compound & method & cell volume V [Å³] \\
\hline
BaYFe2O5 (P4/mmm, 9 atoms per cell, diffraction) & experiment & 116 \\
Ce2Cu2In (P4/mbm, Z = 2, polycrystal, X-ray powder diffraction) & experiment & 235 \\
Li2ZnGeS4 (Pc, 16 atoms per cell, 296 K, diffraction) & experiment & 317 \\
P4S3I2 (P-1, Z = 4, diffraction) & experiment & 1050 \\
Ti2Ga3 (Ti2Ga3 type (tP10), P4/m, Z = 2, X-ray powder diffraction) & experiment & 158 \\
Ga2Ir (Cmcm, 36 atoms per cell, diffraction) & experiment & 552 \\
FeAl2O4 (spinel, Fd-3m, Z = 8) & experiment & 535 \\
NdN (Fm-3m, 8 atoms per cell, diffraction) & experiment & 135 \\
Y2Ir2O7 (pyrochlore, Fd-3m, Z = 8, polycrystal, 298 K, powder XRD Rietveld) & experiment & 1080 \\
Ca6Ag16N (Im-3m, 46 atoms per cell, diffraction) & experiment & 937 \\
KBr (Fm-3m, Z = 4, single crystal, 298 K, grown from aqueous solution at 1 g, aged 4 years) & experiment & 287 \\
Y3Fe5O12 (Ia-3d, 160 atoms per cell, diffraction) & experiment & 1890 \\
Cs2ZrCl6 (cubic, Fm-3m, 36 atoms per cell) & experiment & 1130 \\
Sr7GeN6 (Pbcn, Z = 4, 293 K, diffraction) & experiment & 1050 \\
Tb11Ni4In9 (Cmmm, Z = 2, 300 K, neutron powder diffraction) & experiment & 1130 \\
Fe2P4Pb3O16 (P21/c, Z = 2, diffraction) & experiment & 677 \\
H7C6NO2 (R-3, hexagonal axes, 288 atoms per cell, 90 K, diffraction) & experiment & 2830 \\
KInS2 (α-NaFeO2 type, R-3m, hexagonal axes, 12 atoms per cell, 298 K) & experiment & 283 \\
LiBeH5N2F4 (Pna21, Z = 4, diffraction) & experiment & 448 \\
La3Se4 (I-43d, 28 atoms per cell, diffraction) & experiment & 741 \\
Ba2GdNbO6 (I4/m, Z = 2, diffraction) & experiment & 307 \\
Sc2W3O12 (Pbcn, 68 atoms per cell, 100 K, diffraction) & experiment & 1240 \\
CuI (F-43m, 8 atoms per cell, neutron diffraction) & experiment & 221 \\
MnBiSe2Br (Pnma, 20 atoms per cell) & experiment & 520 \\
CsVI3 (CsNiCl3 type, P63/mmc, 10 atoms per cell) & experiment & 385 \\
K2Mo2H4C4O15 (P21/c, Z = 2, 150 K, diffraction) & experiment & 697 \\
CaAl2H12C2O14 (P-1, Z = 2, diffraction) & experiment & 538 \\
Ca5VN5 (Pbcm, Z = 4, 295 K, diffraction) & experiment & 680 \\
SrSe (Fm-3m, 8 atoms per cell) & experiment & 242 \\
Na2S (anti-fluorite, Fm-3m, 12 atoms per cell) & experiment & 281 \\
InP (zincblende, F-43m, Z = 4, 300 K) & experiment & 202 \\
Cs3Bi2I6Cl3 (trigonal layered <111> halide perovskite, P-3m1, 14 atoms per cell, 300 K, synchrotron powder XRD refinement) & experiment & 590 \\